DFT results

Zn4TeSe3 (R3m), 300 K; r2SCAN+rVV10; κ_lat (a axis) 13 W/(m K); κL along b 13 W/(m K); lattice thermal conductivity along the c axis 10 W/(m K)
Sr3BiAlO6 (P2_1/c), 300 K; r²SCAN; κ_lat (a axis) 3.8 W/(m K); κL along b 2.7 W/(m K); lattice thermal conductivity along the c axis 3.9 W/(m K)
CaHfN2 (R-3m), 600 K; r²SCAN; κ_lat (a axis) 7.7 W/(m K); κL along b 7.7 W/(m K); lattice thermal conductivity along the c axis 4.6 W/(m K)
MgPd2PtO6 (Cmmm), 300 K; r²SCAN; κ_lat (a axis) 28 W/(m K); κL along b 21 W/(m K); lattice thermal conductivity along the c axis 27 W/(m K)
LaSb3O9 (Cmcm), at 600 K; r²SCAN; κ_lat (a axis) 4.4 W/(m K); κL along b 3.6 W/(m K); lattice thermal conductivity along the c axis 2.8 W/(m K)
CaHfO3 (R-3), 300 K; r²SCAN; lattice component of thermal conductivity (κl) 10 W/(m K); isotopically pure lattice thermal conductivity 10 W/(m K); lattice thermal conductivity of a polycrystal with 100 nm grains 5.4 W/(m K); lattice thermal diffusivity 4.1 mm²/s; isochoric heat capacity per unit volume 2.42 MJ/(m³ K); anharmonic linewidth/frequency (heat-capacity-weighted, %) 1.7
NdBi2O4Cl (P4/mmm), 600 K; r²SCAN; κ_lat (a axis) 3.8 W/(m K); κL along b 3.8 W/(m K); lattice thermal conductivity along the c axis 0.64 W/(m K)
Ba2LaMnSe5 (Cmc2_1), 300 K; r2SCAN+rVV10; κ_lat (a axis) 2.0 W/(m K); κL along b 0.50 W/(m K); lattice thermal conductivity along the c axis 0.72 W/(m K)
Ca2Nb2O7 (C2/m), 600 K; r²SCAN; lattice component of thermal conductivity (κl) 2.6 W/(m K); isotopically pure lattice thermal conductivity 2.6 W/(m K); lattice thermal conductivity of a polycrystal with 100 nm grains 2.2 W/(m K); lattice thermal diffusivity 1.1 mm²/s; isochoric heat capacity per unit volume 2.39 MJ/(m³ K); anharmonic linewidth/frequency (heat-capacity-weighted, %) 6.6
GaSnAsO6 (P-31c), 300 K; r²SCAN; κ_lat (a axis) 23 W/(m K); κL along b 23 W/(m K); lattice thermal conductivity along the c axis 23 W/(m K)
BaAg2SnSe4 (I222), at 300 K; r2SCAN+rVV10; lattice component of thermal conductivity (κl) 0.53 W/(m K); isotopically pure lattice thermal conductivity 0.53 W/(m K); lattice thermal conductivity of a polycrystal with 100 nm grains 0.45 W/(m K); lattice thermal diffusivity 0.37 mm²/s; isochoric heat capacity per unit volume 1.44 MJ/(m³ K); anharmonic linewidth/frequency (heat-capacity-weighted, %) 7.1; vs measured: thermal conductivity 0.5 W/(m K) (300 K, total thermal conductivity)
Ba3In2As4 (C2/m), 300 K; r2SCAN+rVV10; κ_lat (a axis) 0.92 W/(m K); κL along b 2.5 W/(m K); lattice thermal conductivity along the c axis 0.97 W/(m K)
Mg14NiCoO16 (Pmmm), at 600 K; r2SCAN+U; lattice component of thermal conductivity (κl) 16 W/(m K); isotopically pure lattice thermal conductivity 16 W/(m K); lattice thermal conductivity of a polycrystal with 100 nm grains 8.9 W/(m K); lattice thermal diffusivity 3.8 mm²/s; isochoric heat capacity per unit volume 4.12 MJ/(m³ K); anharmonic linewidth/frequency (heat-capacity-weighted, %) 2.1
Ga4B6O15 (R3), 300 K; r²SCAN; κ_lat (a axis) 5.1 W/(m K); κL along b 5.1 W/(m K); lattice thermal conductivity along the c axis 12 W/(m K)
Ba2Cu2O5 (Pna21), at 600 K; r²SCAN; lattice component of thermal conductivity (κl) 1.4 W/(m K); isotopically pure lattice thermal conductivity 1.4 W/(m K); lattice thermal conductivity of a polycrystal with 100 nm grains 1.2 W/(m K); lattice thermal diffusivity 0.59 mm²/s; isochoric heat capacity per unit volume 2.31 MJ/(m³ K); anharmonic linewidth/frequency (heat-capacity-weighted, %) 4.8
La2ZrSe5 (Pnma), at 300 K; r2SCAN+rVV10; lattice component of thermal conductivity (κl) 1.6 W/(m K); isotopically pure lattice thermal conductivity 1.7 W/(m K); lattice thermal conductivity of a polycrystal with 100 nm grains 1.3 W/(m K); lattice thermal diffusivity 1.0 mm²/s; isochoric heat capacity per unit volume 1.60 MJ/(m³ K); anharmonic linewidth/frequency (heat-capacity-weighted, %) 1.5